First-principles data

formula, symmetry, case, method, remark, magnetic moment [μ_B/atom], measured
FeMg2O6Te, P1, -, r²SCAN+U, -, 0.00, -
LiMnO4 (lithium manganese oxide), P21/c, -, r²SCAN+rVV10, -, 0.00, -
LaVMnB6 (lanthanum vanadium manganese boride), Imm2, -, r2SCAN meta-GGA, -, 0.29, -
C4H4N2NiO10V4, Cmcm, -, r²SCAN+rVV10, -, 0.16, -
Gd-In compound GdIn3, Pm-3m, -, PBE0, in its own antiferromagnetic order, 0.00, -
ordered Ta0.5Nb0.5C, P4/mmm, -, r2SCAN meta-GGA, -, 0.00, -
Co4Ge2Si2Zr3, Immm, -, r2SCAN meta-GGA, -, 0.00, -
Cu2AgNi3O6 (copper silver nickel oxide), C2/m, -, HSE06 hybrid DFT, -, 0.25, -
Cs2CuCl4 (cesium copper chloride), Pnma, -, RPBE, -, 0.14, "Cs2CuCl4 (I4/mmm): saturation moment per atom = 0.1457 μB (along c, 2 K, magnetometry)"
Y-Co-Ga compound YCo3Ga2, P-62m, -, r2SCAN meta-GGA, -, 0.00, -
HfRh3, Pm-3m, -, r2SCAN meta-GGA, -, 0.00, -
Gd3Y5O12 (gadolinium yttrium oxide), P1, -, r2SCAN meta-GGA, -, 0.35, -
Sc2FeCo3, P63/mmc, -, r2SCAN meta-GGA, -, 0.95, -
Ag-Rh-Zn compound Ag2Rh3Zn, P4/mmm, on the lattice of Ag2Cu3Zn, LAK, -, 0.30, -
monoclinic CeNbO4, -, -, HSE06 hybrid DFT, -, 0.17, -
FeCoC (iron cobalt carbide), P2/m, spins 90° spiral, WC, -, 0.00, -
Sc-Co-Rh-Ga compound Sc4CoRh2Ga, R-3m, -, r2SCAN meta-GGA, -, 0.00, -
CuNbMoO6 (copper niobium molybdenum oxide), Cm, -, r2SCAN meta-GGA, -, 0.00, -
ScHfRuCo, P4mm, -, GGA-PBEsol, -, 0.05, -
Sc3CoIn2, P4/mmm, at 15 GPa, PBEsol+SOC, -, 0.00, -
Ra3GaO5 (radium gallium oxide), I4/mcm, -, r2SCAN meta-GGA, -, 0.11, -
VS2 (vanadium sulfide), R-3m, +1.6% biaxial strain in the (0001) plane, PBEsol+SOC, -, 0.14, -
BO4ScSr, Pnma, -, r2SCAN meta-GGA, -, 0.00, -
Y2GaSi, Amm2, -, r2SCAN meta-GGA, -, 0.00, -
ordered Sc2Te0.5Se0.5, P21/m, -, r2SCAN meta-GGA, -, 0.28, -
C22H18CuLu2N2O18, P-1, -, r²SCAN+rVV10, -, 0.02, -
SrVF6 (strontium vanadium fluoride), R-3m, spins ferromagnetic, TASK, -, 0.12, -
MnVF5 (manganese vanadium fluoride), C2/c, -, r²SCAN+U, -, 0.00, -
DyCoB4, Pbam, -, r2SCAN meta-GGA, 4f moments left out, 0.00, -
Sr2FeGeO6, Fm-3m, -, r²SCAN+U, -, 0.41, -
Ru2MnAl, P4/mmm, -, r2SCAN meta-GGA, -, 0.00, -
β-quartz GeO2, P6222, -, r2SCAN meta-GGA, -, 0.00, -